Simulation summary

Task: estimate the DFT (r2SCAN) result for Al2SrGe2 (space group I4/mmm).
Answer: cell volume per atom 22.4 Å3/atom

Q: What does r²SCAN+rVV10 give for C20H12N2O2 (space group P-1)?
A: The single-crystal elastic constant C11 is 17.3 GPa, the single-crystal elastic constant C12 is 11.5 GPa, the single-crystal elastic constant C13 is 9.5 GPa, the single-crystal elastic constant C22 is 54.6 GPa, the single-crystal elastic constant C23 is 2.0 GPa and the single-crystal elastic constant C33 is 30.8 GPa.

Q: What does r²SCAN+rVV10 give for LaKTe2 (space group R-3m)?
A: The F_vib(50 K) is 17 meV/atom, the F_vib(100 K) is 9 meV/atom, the F_vib(200 K) is -21 meV/atom, the F_vib(298 K) is -64 meV/atom, the F_vib(600 K) is -237 meV/atom and the F_vib(1000 K) is -528 meV/atom.

Q: What does DFT (r2SCAN) give for CuPt6Pd2 (space group P-6m2)?
A: The unscreened free-carrier plasma energy ħω_p is 7.01 eV, the lowest bare plasma energy over all polarisations is 3.99 eV, the Q_LSP (−ε′/ε″) at 633 nm is 0.97, the solar-weighted absorptance of an optically thick sample is 22 %, the luminous transmittance of a 10 nm thick film is 21 % and the spectral extent of optical hyperbolicity is 0.00 eV.

Q: What does DFT (r2SCAN) give for Zn8Ir4Ca (space group I4/mmm)?
A: The ε″ (interband, 3 eV) is 7.8 and the ε″ (interband, 5 eV) is 7.6.

Task: estimate the DFT (r2SCAN) result for Ga5Pt2Ca (space group Immm).
Answer: plasma frequency 5.18 eV, √⟨v_F²⟩ 8.76 ×10⁵ m/s, ρλ 17.0 ×10⁻¹⁶ Ω m², minimum plasma frequency 4.60 eV, maximum plasma frequency 5.69 eV and ρ × λ (best axis) 13.9 ×10⁻¹⁶ Ω m²

Q: What does DFT (r2SCAN) give for SnAu2La5 (space group I4/mcm)?
A: The electric field gradient Vzz at Sn is -5.94 ×10²¹ V/m² and the (Vxx − Vyy)/Vzz at the Sn site is 0.00.

Task: estimate the HSE06+BSE result for Kr (space group Fm-3m) (remark: doubtful: the result may owe much to the strain of another method's geometry).
Answer: Eb^exc of the direct-exciton ground state 2.023 eV, EX (lowest bright state) 6.624 eV and index of refraction n at a wavelength of 589 nm accounting for electron-hole attraction 1.474
In experiments on Kr (solid, Fm-3m), the exciton binding energy is 1.5 eV (single crystal, n=1 Frenkel exciton) and the refractive index is 1.367 (at 589 nm, 67 K).

Q: What does r²SCAN+rVV10 with HSE06 band edges give for substitutional Sn on the In site in InCdPSe (space group R3m) (growth conditions giving the lowest defect formation energy)?
A: The ΔEf(q = +1) with the Fermi energy at the VBM is -0.83 eV and the ΔEf(q = 0) with the Fermi energy at the VBM is 0.52 eV.

Task: estimate the DFT (r2SCAN) result for AuCs2As (space group Cmcm) (P = 2 GPa) (remark: doubtful).
Answer: mean high-frequency relative permittivity 6.805 and long-wavelength index of refraction (isotropic average) 2.609

Task: estimate the DFT (r2SCAN) result for a neutral vacant Cs site in HfAg2Cs2Se4 (space group C222) (calculated in a cell of 36 atoms).
Answer: mean outward displacement of first-shell atoms from the defect site -0.041 Å and max. displacement of host atoms 0.338 Å

Task: estimate the DFT (r2SCAN) result for Ti2In (space group P-3m1).
Answer: cell volume per atom 18.7 Å3/atom

Q: What does r²SCAN+D3(BJ) give for TiP2O6F2 (space group P-3) (remark: without LO-TO splitting)?
A: The maximum zone-center phonon frequency (no LO-TO splitting) is 1146 1/cm.

Q: What does PET-OMat-S (machine-learned potential) give for Cu3Pt6WMo2 (space group Cmmm)?
A: The arithmetic mean of the Voigt and Reuss shear moduli is 93.17 GPa, the VRH Young's modulus is 243.2 GPa, the highest Γ-point phonon frequency of the simulation cell is 215.1 1/cm, the energy relative to the composition-weighted average of WPt2Cu and MoPt2Cu in their P4/mmm forms is -2.007 meV/atom, the Poisson's ratio (Hill) is 0.305 and the longitudinal sound speed in the polycrystalline material is 4.498 km s⁻¹.

Q: What does DFT (r2SCAN) give for KLiBe2F6 (space group C2/c)?
A: The electronic band gap at the r2SCAN level without SOC is 8.67 eV.

Task: estimate the DFT (r2SCAN) result for SnAl2Ni9 (space group P4/mmm).
Answer: ρλ product along the least favorable axis 19.9 ×10⁻¹⁶ Ω m² and degree of spin polarization of the current 16 %

Q: What does TM give for substitutional Hf on the Zr site in FeMnZrP2 (space group I-4m2) (1 of 5 replaced)?
A: The density of electronic states g(E) within roughly 0.4 eV on either side of the Fermi level is 0.588 states/eV per atom.

Q: What does hybrid DFT (HSE06) give for rhombohedral SbI3?
A: The calculated electronic band gap is 2.61 eV.
Experimentally, it has a band gap of 2.1 eV (single crystal, 295 K, optical absorption).

Q: What does DFT (r2SCAN) give for MoRe7Al4 (space group P4mm)?
A: The cell volume per atom is 14.4 Å3/atom.

Task: estimate the DFT (r2SCAN) result for Ru2Mg2As (space group P4/mbm).
Answer: magnitude of CQ(Ru) 19.7 MHz, highest nuclear quadrupole resonance frequency of ruthenium 5.74 MHz, electric field gradient Vzz at As 23.6 ×10²¹ V/m², (Vxx − Vyy)/Vzz at the As site 0.00, magnitude of CQ(As) 178 MHz and highest nuclear quadrupole resonance frequency of arsenic 88.9 MHz

Q: What does r²SCAN+SOC give for Na6H5F (space group C2/m)?
A: The valence-band spin-splitting energy is 0.00 meV, the VB spin-splitting coefficient α is 0.00 eV Å, the conduction-band spin splitting Δc is 0.00 meV and the spin-splitting strength α in the conduction band is 0.00 eV Å.

Task: estimate the hybrid DFT (HSE06) result for Hf on Y's site in xenotime YPO4 (space group I41/amd).
Answer: trap level Et − Ev (+1/0) 5.85 eV, donor ionization energy (+1/0) 1.97 eV, acceptor ionization energy (0/−1) 7.50 eV and trap depth Ec − Et (0/−1) 0.33 eV

Q: What does DFT (r2SCAN) give for Zn5Co6Zr (space group Cmmm)?
A: The electric field gradient Vzz at Zr is -2.46 ×10²¹ V/m², the (Vxx − Vyy)/Vzz at the Zr site is 0.22, the magnitude of CQ(Zr) is 10.5 MHz and the highest nuclear quadrupole resonance frequency of zirconium is 3.11 MHz.

Task: estimate the r²SCAN+U+rVV10 result for VAg2KBr6 (space group P1).
Answer: electron effective mass mn* (density of states) 2.5 m₀, NC (300 K) 9.8e+19 per cm³, energy offset of the next same-spin conduction band 1.29 eV, separation between the spin-up and spin-down conduction band minima 1.38 eV, effective mass of a hole (m*h) 1.5 m₀ and valence band DOS mass 2.6 m₀

Q: What does DFT (r2SCAN) give for ZnLa2Ca (space group P4/mmm) (+1.6% isotropic strain within the (100) plane)?
A: The lowest q = 0 optical phonon frequency ν_opt (minus sign if imaginary) is 64.94 1/cm.

Task: estimate the DFT (r2SCAN) result for ThRb4O4 (space group C2/m) (T = 300 K).
Answer: Λ_median of heat-carrying phonons 20 nm, median speed of heat-carrying phonons 1.8 km s⁻¹ and median τ of heat-carrying phonons 11 ps

Task: estimate the r²SCAN+rVV10 result for Cs6H3ClF2 (space group C2/m).
Answer: me* 0.65 m₀

Task: estimate the r²SCAN with HSE06's shift result for amorphous Zn70Mg25In5 oxide (remark: a learned potential made the glass).
Answer: refractive index n at λ = 633 nm 1.984

Task: estimate the r²SCAN shifted to the HSE06 gap result for ScNaP2S6 (space group Fdd2).
Answer: long-wavelength index of refraction 2.14, high-frequency dielectric constant 4.60, n at 589 nm 2.24, Δn(λ → ∞) 0.159, Δn at 589 nm 0.186 and Abbe number 16

Task: estimate the r²SCAN+rVV10 result for a Cd(0001) contact to 1L arsenene.
Answer: unrelaxed work of adhesion 0.438 J m⁻², vertical distance between the monolayer and the surface 3.17 Å and contact work function 3.94 eV

Task: estimate the DFT (r2SCAN) result for Pa2CaBa3N6 (space group C2/m).
Answer: distance between the nearest protactinium and nitrogen atoms 2.16 Å, distance between the nearest calcium and nitrogen atoms 2.59 Å and distance between the nearest barium and nitrogen atoms 2.75 Å

Q: What does r²SCAN+rVV10 give for the (0001) face of Bi4Mg5Ba (space group P-3m1) (half a plane of Mg termination above Bi, from the bulk band edges)?
A: The surface electron affinity (EA) is 3.55 eV.